First-principles data

crystal, symmetry, system, theory, remark, result, measured
monoclinic Na3TaF8 (sodium octafluorotantalate), C2/c, n-type carriers, r2SCAN+SOC, "The electrons are so heavy that they may hop rather than move in bands, which the calculation assumes", Seebeck coefficient α for a doping density of 1e+18/cm³ at 300 K -755 uV/K; Seebeck coefficient α for a doping density of 1e+19/cm³ at 300 K -557 uV/K; Seebeck coefficient α for a doping density of 1e+20/cm³ at 300 K -359 uV/K; Seebeck coefficient α for a doping density of 1e+21/cm³ at 300 K -167 uV/K, -
α-sodium metavanadate, -, -, SCAN, -, formation energy per atom -2.5 eV atom⁻¹, formation enthalpy -274.04 kcal/mol (298 K)
cubic MnPb, P2_13, -, PBEsol, without LO-TO splitting, highest-frequency Γ mode without LO–TO splitting 172 1/cm, -
orthorhombic LaAuO3, Pbcm, -, r²SCAN, -, F_vib including zero-point energy at 50 K 57 meV/atom; F_vib including zero-point energy at 100 K 54 meV/atom; F_vib including zero-point energy at 200 K 42 meV/atom; F_vib including zero-point energy at 298 K 21 meV/atom; F_vib including zero-point energy at 600 K -80 meV/atom; F_vib including zero-point energy at 1000 K -270 meV/atom, -
orthorhombic K2CuSb, Cmcm, -, r2SCANh, -, calculated direct gap E_g^dir 2.01 eV; crystal density 3.36 g/cc; energy above the convex hull of competing phases -7 meV/atom, -
orthorhombic PtHfIrO6, Pmn2_1, -, r²SCAN, the magnetic order is undecided, maximum atomic magnetic moment μ_max 0.27 μ_B; magnetization 0.02 T; magnitude of the spin polarization at the Fermi level 5 %; energy of the lowest non-ferromagnetic order relative to the ferromagnetic state -2 meV per magnetic atom, -
orthorhombic Ti5Pt6Zn, Immm, -, r²SCAN, -, ⟨q_Bader⟩(Ti) 1.44 e; ⟨q_Bader⟩(Pt) -1.26 e; ⟨q_Bader⟩(Zn) 0.38 e, -
tetragonal RbCuMnS2, I-4m2, -, r²SCAN, -, Néel transition temperature 238 K; mean-field ordering temperature 569 K; θ_CW -542 K; spin-wave bandwidth 64 meV; maximum magnon propagation speed 26 km s⁻¹; magnon velocity (minimum) 0.70 km s⁻¹, -
monoclinic FrHBrCl, Pm, -, r2SCAN+rVV10, -, atomic volume 37 Å^3/atom, -
Au2CdGeS4, Amm2, -, BEEF-vdW, -, DOS near E_F (about ±0.2 eV) 0.339 states/eV per atom, -
monoclinic K4Fe2O5, P2_1/c, -, r2SCAN+U, -, electron DOS mass m_de 19 m₀; electron effective density of states (Nc) at 300 K 2.1e+21 cm⁻³; ΔE to next CB (same spin) 0.00 eV; effective mass (holes) 10 m₀; density of states effective mass of holes 9.2 m₀; effective valence band density of states (300 K) 7e+20 cm⁻³, -
KBaB5O9, P21/c, -, r²SCAN, -, atomic volume 13 Å^3/atom, "volume 12.29 Å³/atom (296 K, diffraction)"
tetragonal Sr3In2O6, I4/mmm, -, r2SCAN+SOC, -, Seebeck coefficient at zero doping and 900 K with 1/τ(E) ∝ DOS(E) -774 uV/K, -
Er3GaS6, Cmc21, -, r²SCAN, -, effective electron mass in the c direction 0.76 m₀; electron m* (∥ b) 0.78 m₀; a-axis electron effective mass 1.3 m₀, -
SrNi4Bi12, Im-3, -, r2SCAN+rVV10, -, D(E_F) with spin-orbit interaction 0.58 per eV per atom, -
tetragonal BaAuGe3, I4mm, -, vdW-DF-C09, -, formation energy per atom -0.6 eV atom⁻¹, -
trigonal B6P2AsSb3, P3m1, -, GW (G0W0 from r2SCAN), -, calculated energy gap 0.9 eV, -
triclinic C11H17N3O4S, P-1, -, r2SCAN+rVV10, -, atomic volume 9 Å^3/atom, -
hexagonal TiNbGaC, P-6m2, "neutral titanium-on-niobium antisite defect, 32 atoms per supercell, pure elements as reference", r2SCAN+SOC, doubtful: it includes the strain energy of another functional's geometry, defect formation energy -0.4 eV, -
LuAP (LuAP), -, for T = 600 K, r²SCAN, -, phononic part of the thermal conductivity for heat flow along the crystallographic a axis 4.9 W m⁻¹ K⁻¹; lattice thermal conductivity along [010] 5.4 W m⁻¹ K⁻¹; c-axis lattice thermal conductivity 5.4 W m⁻¹ K⁻¹, -
rhombohedral Li4Ce3AgSe8, R-3m, -, r²SCAN, -, magnetization 0.036 T; Fermi-level spin polarization 89 %, -
CdHg3ZnTe5, R3m, -, r²SCAN, without LO-TO splitting, highest-frequency Γ mode without LO–TO splitting 178 1/cm, -
cubic Li4SiSb3, Im-3m, (110)-oriented surface, r²SCAN, -, E_surf 0.1 J/m², -
tetragonal CoRh4Zn2Sn, P4/mmm, -, r2SCAN+SOC, -, spin magnetisation 0.35 T, -
tetragonal MgHfCu2, P4/mmm, -, r²SCAN, -, Fermi-level density of states 0.46 per eV per atom, -
"a-ZrO2/largely disordered Zr3Al interface, with 7 interfacial O atoms per nm²", -, -, r2SCAN with HSE06 band edges, a learned potential made the glass; doubtful, p-SBH 4.406 eV, -
NiAs-type NbS, P63/mmc, -, r²SCAN, -, S quadrupolar coupling constant C_Q (absolute value) 3.91 MHz; maximum sulfur nuclear quadrupole resonance (NQR) frequency 1.95 MHz, -
Ni2Pd5, I4/mmm, "(107) surface, ending in NiPd2 over Pd", r²SCAN, -, E_surf 1.6 J/m², -
Hf2ZrGa4, I4/mmm, -, r²SCAN, -, "ε″ (interband, 3 eV) 18; ε″ (interband, 5 eV) 10", -
monoclinic KFe3(CO3)4, C2, -, r2SCAN+U, -, atomic volume 11 Å^3/atom, -
tetragonal La2Rh4CuP3, P-4m2, -, r²SCAN, "metallic, and in good metals electrons carry most of the heat", ratio of bulk modulus to shear modulus 2.72; longitudinal sound velocity v_L 5.39 km s⁻¹; transverse wave speed c_T 2.68 km s⁻¹; mean sound speed 3.00 km s⁻¹; Debye temperature 348 K; glass limit of κ_lat 0.91 W m⁻¹ K⁻¹, -
KNi3AlSi3O10(OH)2, P1, -, r2SCAN+U shifted to the HSE06 gap, -, "photon energy at which the direct absorption coefficient reaches 1 μm⁻¹ 5.83 eV; calculated optical absorption onset relative to E_g 1.27 eV; photon energy at which the direct absorption coefficient reaches 10 μm⁻¹ 6.18 eV; α_direct at λ = 589 nm 0.00 per μm; ideal solar cell efficiency η (thickness L = 0.5 μm, direct absorption) 0.0 %", -